1. Ba$_{2}$MgSeO$_{6}$ (Fm$\bar{3}$m, No. 225): PET-OMat-S (machine-learned potential) lowest optical phonon at the zone centre (negative if imaginary) 130.1 cm⁻¹
2. Zn$_{2}$SiO$_{5}$ (Imm2, No. 44), conduction-band electrons: r2SCAN + spin-orbit coupling Seebeck coefficient at 300 K (doping 1e+18 per cm³) -410 μV/K, Seebeck coefficient at 300 K (doping 1e+19 per cm³) -219 μV/K, Seebeck coefficient at 300 K (doping 1e+20 per cm³) -72 μV/K
3. Sc$_{2}$Te$_{3}$ (Fmm2, No. 42): TASK hole mass (harmonic mean over directions) 0.366 m_e
4. RbCeSn$_{2}$Br$_{8}$ (P$\bar{1}$, No. 2): r2SCAN+U distance to the next valence band of its spin 0.42 eV, distance to the valence top of the other spin 0.41 eV
5. hexagonal Li$_{3}$P (P6$_{3}$/mmc, No. 194), missing P atom: r2SCAN with HSE06 band edges (remark: further charges may be stable) unpaired electrons (charge +2) 1, unpaired electrons (charge +1) 0.00
6. LaGaAl$_{2}$ (Cmcm, No. 63): DFT-r2SCAN plasma frequency 3.55 eV, rms Fermi velocity 5.95 ×10⁵ m/s, resistivity times mean free path 25.0 ×10⁻¹⁶ Ω m², lowest plasma frequency 2.74 eV, highest plasma frequency 4.72 eV, resistivity times mean free path along best axis 14.8 ×10⁻¹⁶ Ω m²
7. wurtzite AlSb: DFT-PBEsol (remark: without LO-TO splitting) top optical phonon 319 cm⁻¹ [observed: AlSb (F-43m): highest zone-centre phonon = 319 cm⁻¹ (infrared reststrahlen reflectivity)]
8. Ti$_{4}$Nb$_{2}$In (C2/m, No. 12): DFT-r2SCAN log moment slope with log volume 1.49, hydrostatic bulk modulus 115 GPa
9. zircon TbVO$_{4}$: DFT-r2SCAN density 5.64 g/cm³, energy above competing phases -210 meV/atom
10. Mg2CdSe3 (Cc), (101) surface, ending in Mg2CdSe3 over Mg2CdSe3, from the bulk band edges: DFT-HSE06 surface electron affinity 3.81 eV
11. MgIr4Zn2Ga (P4/mmm): DFT-r2SCAN elastic constant (C11) 367 GPa, elastic constant (C12) 120 GPa, elastic constant (C13) 160 GPa, elastic constant (C33) 308 GPa, elastic constant (C44) 124 GPa, elastic constant (C66) 80.6 GPa
12. Y3Pd4Zn4 (Immm): DFT-r2SCAN shear modulus 20.9 GPa, Young's modulus 58.7 GPa, Poisson ratio 0.40, density 7.67 g/cm³, hydrostatic bulk modulus 102 GPa, universal anisotropy index 3.8